Compound  Space group  Case  Functional  Remark  Calculated energy gap [eV]  lab value
In₄NP₃  -  thin (112̄0)-oriented layer, about 10 Å thick, with antimony in place of the outermost phosphorus  HSE06  -  1.2  -
Ru₄Nb₄CN₃  I4mm  -  r2SCAN  -  0.0  -
CuRuO₄  P2₁/c  (010) surface, 8.7 Å thick film  PBEsol  -  0.0  -
Sr₂OTe  P4/nmm  -  r2SCAN  -  2.4  -
GdBaO₂  R3̄m  -  r2SCAN  -  0.0  -
Sc₂ErTl₃Te₆  C2/m  -  HSE06  4f levels left out  0.7  -
PbAcO2Br  I4mm  -  HSE06  -  3.5  -
K2CoBr4  P21/m  -  HSE06  -  4.2  -
Au₅Y₂P₂  P4/mmm  -  HSE06  -  0.0  -
GdLiRb₂Cl₆  Fm3̄m  -  HSE06  -  6.2  -
AlZnNa₂F₇ weberite  -  -  HSE06  -  7.4  -
IrSi₂  P6̄2m  -  SG4  -  0.0  -
ordered Ga₀.₂Al₀.₈N  I4/m  -  HSE06  -  4.8  -
TlHGeF₆  P1  at the lattice parameters of TlHSnF₆  DD-r2SCANH  -  9.1  -
Al₂RhPtIr₂  P4mm  -  r2SCAN  -  0.0  -
Y₂O₂S  C2/c  at the lattice parameters of Bi₂O₂S  HSE06  -  3.1  unstrained Y2O2S (P-3m1): band gap = 4.8 eV
CuPt₂Pd  Imma  -  r2SCAN  -  0.0  -
MnBi₂Se₄  C2/m  -  HSE06  -  1.5  -
ferroelectric NaNO₂  -  -  r2SCAN+D3  -  2.8  optical gap = 3.14 eV (single crystal, 298 K, approximate, optical absorption edge)
C2HO2Cl3  P21/c  -  HSE06  -  6.1  -
Nb₄AuAgBr₄F₂₄  P1̄  -  HSE06  -  0.7  -
BiBa₂SbO₆  R3̄  -  rMS-RPBEl  -  1.8  -
ZnAu₃  P6̄m2  (112̄0) surface, 7.3 Å thick film  HSE06  -  0.0  -
Lu3GaO6  Cmc21  at 12 GPa  PBEsol0  -  6.0  -
NbTiLaO₆  P3̄1c  -  HSE06  -  5.0  -
SnZr₄Se₈  R3̄m  -  HSE06  -  0.0  -
fluorite-type In₂Pt  -  +1.5% [110] uniaxial strain  HSE06  -  0.0  -
YCuSnTeSe2  Cmcm  -  r2SCAN+rVV10  -  0.5  -
MgPdCu4  F-43m  -  r2SCAN  -  0.0  -
InLa₂Te  Cmcm  -  HSE06  -  0.0  -
TiMgN₂  Fd3̄m  -  HSE06  -  1.0  -
MoRuAs2  P21  -  r2SCAN+rVV10  -  0.0  -